Calculated properties

Hf₂SnBiSb₂ in Cm, #8 | HSE03 | calculated VBM–CBM gap: 0.00 eV
C₈H₆N₂O₂Te₄ in P-1, #2, under biaxial strain of -1.5% in the (010) plane | r2SCAN+D3(BJ) | calculated VBM–CBM gap: 0.00 eV
FeCuSbAsS6 in R3 | r2SCAN-L | calculated VBM–CBM gap: 0.00 eV
MgTe in P42/mnm | r2SCAN+D3(BJ) | calculated VBM–CBM gap: 3.10 eV [lab value: MgTe (phase not stated): band gap 3.5 eV (approximate)]
TaIrGe in F-43m, #216 | HSE06 | calculated VBM–CBM gap: 1.65 eV [lab value: band gap 1.64 eV (cubic half-Heusler (LiAlSi-type), ceramic, 300 K, UV-vis diffuse reflectance)]
MnGaO₃ in P-1, #2 | HSE06 | calculated VBM–CBM gap: 3.57 eV
SnSb₂Te₄ in R-3m, #166 | GW (G0W0@r2SCAN) | calculated VBM–CBM gap: 0.48 eV
NaSb in P21/c | PBEsol | calculated VBM–CBM gap: 0.38 eV [lab value: band gap 0.82 eV]